Simulation summary

formula	symmetry	case	method	result	experiment
Zr₆PtSe₂	P-62m	-	r2SCAN meta-GGA	per-atom electron population of the occupied Zr(4d) states 3.2; barycentre of the filled part of the Zr 4d band referenced to the Fermi energy -2.05 eV; per-atom electron population of the occupied Pt(5d) states 8.7; barycentre of the filled part of the Pt 5d band referenced to the Fermi energy -4.56 eV; per-atom electron population of the occupied Se(4p) states 4.4; barycentre of the filled part of the Se 4p band referenced to the Fermi energy -5.65 eV	-
K₂FeBr₄	P-1	-	r2SCAN+U+rVV10	ΔE to next VB (same spin) 0.00 eV	-
Hf₇Ti₂Ge₂N₈	P-6m2	-	r2SCAN meta-GGA	theoretical density 11.33 g/cm3; energy relative to the most stable decomposition products 49 meV atom⁻¹; cohesive energy of the solid 6.91 eV per atom; Fermi-level density of states 0.26 per eV per atom	-
cubic PtIn₂(110)/rhombohedral LaAlO₃(10-14) interface	-	-	r2SCAN+rVV10	closest atomic contact across the interface 2.20 Å; potential step due to the interface dipole 0.75 eV	-
BaCu₂GeSe₄	P3₁21	Al_Ge, in the growth that favours it most	r2SCAN+rVV10 with HSE06 band edges	energy of formation for net charge 0 with the electron chemical potential at the VBM 0.70 eV; energy of formation for net charge -1 with the electron chemical potential at the VBM 0.76 eV	-
zinc-blende GaP	F-43m	P_Ga, in the growth that favours it most	r2SCAN with HSE06 band edges	energy of formation for net charge +2 with the electron chemical potential at the VBM -0.07 eV; energy of formation for net charge +1 with the electron chemical potential at the VBM 0.82 eV; energy of formation for net charge 0 with the electron chemical potential at the VBM 2.12 eV; energy of formation for net charge -1 with the electron chemical potential at the VBM 3.95 eV; energy of formation for net charge -2 with the electron chemical potential at the VBM 6.34 eV; energy of formation for net charge -3 with the electron chemical potential at the VBM 9.13 eV	-
Bi₃B₅O₁₂	Pnma	v_O, site 4c at 0.34 0.25 0.15	r2SCAN+rVV10 with HSE06 band edges	0–0 transition energy for electron capture starting from charge state +1 2.58 eV; lattice relaxation energy for electron capture by the +1 charge state 1.04 eV; average phonon energy ⟨ħω⟩ for electron trapping at a defect of charge +1 50 meV; classical CC-diagram barrier to nonradiative electron trapping by a defect of charge +1 0.58 eV; luminescence peak if a centre of charge +1 captures an electron radiatively 1.55 eV; emission bandwidth at 300 K for electron capture by a center of charge +1 0.62 eV	-
KMnSb	P4/nmm	-	r2SCAN+rVV10	constant-volume specific heat (Cv, 298 K) 0.336 J/(g K)	-
FeTe₃O₇Cl	P2₁/c	-	r2SCAN+U+rVV10	shear modulus G 22.4 GPa; Young's modulus 56.4 GPa; Poisson's coefficient ν 0.26; theoretical density 4.87 g/cm3; modulus of hydrostatic compression 37.9 GPa; Ranganathan–Ostoja-Starzewski anisotropy index 0.49	-
IrBrCl₆	C2/c	-	r2SCAN+rVV10 shifted to the HSE06 gap	refractive index n (λ → ∞) 3.19; high-frequency relative permittivity 10.2; index of refraction at 589 nm 2.07; long-wavelength birefringence 0.579; 589 nm birefringence 0.498; direct absorption edge (α = 1 μm⁻¹) 0.95 eV	-
Ag₃O	P-31m	-	r2SCAN+rVV10	volume 15.0 Å³/atom	volume = 15.16 Å³/atom (diffraction)
CsUCl5	C2/c	-	r2SCAN+U	electron density-of-states effective mass 18 m_e; N_c at 300 K 1.9e+21 per cm³; energy offset of the next same-spin conduction band 0.27 eV; hole DOS effective mass 17 m_e; effective density of states in the valence band at 300 K 1.8e+21 per cm³; ΔE to next VB (same spin) 0.04 eV	-